Formula, Symmetry, System, Functional, Remark, Result, observed
NdDyS3, Pnma, -, r²SCAN, 4f levels left out, energy above the convex hull 0.0 meV atom⁻¹; D_calc 5.90 g cm⁻³, -
Na3As, P63/mmc, S on As's site, HSE, further charges may be stable, E(+/0) - E_VBM 0.74 eV; E_CBM - E(+/0) 0.00 eV, -
Ca1 Mn1 O6 Sr1 Ti1, #99, -, r2SCAN+U, -, shear elastic modulus 116 GPa; elastic modulus (E) 288 GPa; Poisson's ratio 0.24; D_calc 4.84 g cm⁻³; inverse volume compressibility 183 GPa; Ranganathan–Ostoja-Starzewski anisotropy index 0.02, -
alpha-germanium selenide, #62, after r2SCAN+rVV10 structural relaxation, DD-RSH-CAM with spin-orbit coupling, -, calculated direct band gap 1.29 eV, "smallest direct gap = 1.21 eV (orthorhombic layered, 300 K, photoreflectance)"
Cl2 O3 Rb1 Se1 Y1, #2, p-type transport, r2SCAN + SOC, "The holes are so heavy that they may hop rather than move in bands, which the calculation assumes", (S²σ/τ)_max at T = 300 K 5.5 ×10¹⁰ W/(m K² s); (S²σ/τ)_max at T = 600 K 7.2 ×10¹⁰ W/(m K² s); (S²σ/τ)_max at T = 900 K 7.8 ×10¹⁰ W/(m K² s), -
Ca2MgPt4Ge3, P-4m2, -, r²SCAN, -, worst-axis ρ0λ 27.3 ×10⁻¹⁶ Ω m², -
Ca2 In5 Ir3, #36, -, r²SCAN, -, DOS at the Fermi level 0.44 per eV per atom, -
V(CN2)F, Cmcm, -, r2SCAN+rVV10 shifted to the HSE06 gap, -, long-wavelength refractive index 2.33; electronic dielectric constant 5.41; index of refraction n for 589 nm light 2.51; birefringence in the long-wavelength limit 0.422; birefringence at 589 nm 0.607; Vd 7.3, -
Al11 Co1 La1, #12, -, r²SCAN, -, worst-axis ρ0λ 18.2 ×10⁻¹⁶ Ω m², -
Sn4Si3, R3m, -, MS-B86bl, -, density of electronic states g(E) within roughly 0.4 eV on either side of the Fermi level 0.113 states/eV per atom, -
Mo3 Pt1 Ti4, #47, -, r²SCAN, -, formation energy from the elements -0.36 eV per atom, -
Au1 La5 Ni2, #140, -, r²SCAN, -, mean Bader atomic volume of lanthanum 26.4 Å3; mean Bader atomic volume of nickel 23.7 Å3; mean Bader atomic volume of gold 35.8 Å3, -